Hg3MgTeSe3 (Cm) by PET-OMAD-S (machine-learned potential) -> atomic volume 29.6 A^3/atom
ZrNi2In3 (P6/mmm) by PBEsol -> atomic volume 18.0 A^3/atom
AlCa2O4 (I4/mmm) by r²SCAN -> atomic volume 11.4 A^3/atom
In9Ni2K (P6/mmm) by r²SCAN -> atomic volume 23.9 A^3/atom; vs experimental value: volume 23.64 Å³/atom (293 K, diffraction)
B2Al4P5As (P3m1), -0.75% biaxial strain parallel to (0001) by CHGNet 0.3.0 (machine-learned potential) -> atomic volume 17.4 A^3/atom
LaGaOS2 (Pbcm) by PBEsol -> atomic volume 18.0 A^3/atom
Ag2GaBSe4 (I-4) by HSE06 -> atomic volume 22.1 A^3/atom
Ga8Ni4Sc (I4/mmm) by r²SCAN -> atomic volume 13.8 A^3/atom
MnRaCl5 (Cc) by r²SCAN+U+rVV10 -> atomic volume 25.6 A^3/atom
AlIn2YS6 (C2/c) by r²SCAN+rVV10 -> atomic volume 24.4 A^3/atom
YK2O6I (Fm-3m), +3% biaxial strain parallel to (001) by r²SCAN+rVV10 -> atomic volume 14.4 A^3/atom
Ni3Ir3Hf2 (Pmmm) by MACE-MPA-0 (machine-learned potential) -> atomic volume 14.5 A^3/atom
PuMn2Tl3Se6 (C2/m) by r²SCAN+rVV10 -> atomic volume 25.6 A^3/atom
AgAc4O7 (C2/m) by r²SCAN -> atomic volume 17.3 A^3/atom
Sn3Mo2Nb4C3 (C2/c) by r²SCAN -> atomic volume 15.5 A^3/atom
MoSi2O6 (C2/c) by PET-MAD-S 1.6 (machine-learned potential) -> atomic volume 11.4 A^3/atom